Within r2SCAN, PdYCa2Sr [P4/mmm, no. 123] is found to have a resistivity times mean free path along worst axis of 38.4 ×10⁻¹⁶ Ω m². Within r2SCAN, Al2RhNi [Pmma, no. 51] is found to have an elastic constant (C11) of 346 GPa, an elastic constant (C12) of 146 GPa, an elastic constant (C13) of 87.5 GPa, an elastic constant (C22) of 301 GPa, an elastic constant (C23) of 145 GPa and an elastic constant (C33) of 341 GPa. Fe2P3S [Pm] was studied in r2SCAN, where its log moment slope with log volume equals 3.03 and its hydrostatic bulk modulus equals 153 GPa. eta-AuSn4 [Ccce] was studied in MACE-MPA-0 (machine-learned potential), where its lowest optical phonon at the zone centre (negative if imaginary) equals 15.52 cm⁻¹. SnAg2Ba8 [P1, no. 1] was studied in r2SCAN, where its mean Bader charge (Ba) equals 0.68 e, its mean Bader charge (Ag) equals -1.63 e and its mean Bader charge (Sn) equals -2.15 e. RuTlO3 [P-31c, no. 163] was studied in r2SCAN, where its largest atomic moment equals 1.35 μB, its magnetisation equals 0.00 T and its lead of parallel spins over the best other order equals -253 meV per magnetic atom. Within PBEsol, quaternary Heusler GaCoFeCr is found to have a lowest optical phonon at the zone centre (negative if imaginary) of 222.9 cm⁻¹. Within r2SCAN+U, Sc2V2O7 [P-1] is found to have a net magnetic moment of 0.18 μB per atom. Within r2SCAN, CuLaAs2 [Fmm2, no. 42] is found to have a field gradient Vzz (La) of 2.07 ×10²¹ V/m², a field gradient's asymmetry (La) of 0.21, a quadrupole coupling size (La) of 10.3 MHz, a highest NQR line (La) of 2.20 MHz, a field gradient Vzz (Cu) of 0.73 ×10²¹ V/m² and a field gradient's asymmetry (Cu) of 0.05. ZnNi2 [Pnma, no. 62] was studied in r2SCAN, where its volume equals 11.2 Å³ per atom. Within r2SCAN, Ru3VHf2 [P-3m1, no. 164] is found to have a bulk modulus of 215 GPa. Ni2MnIn [I4/mmm] was studied in r2SCAN + SOC, where its spin magnetisation equals 1.05 T. In the lab, Ni2MnIn (Fm-3m) shows a saturation moment per atom of 1.143 μB (low-temperature magnetization).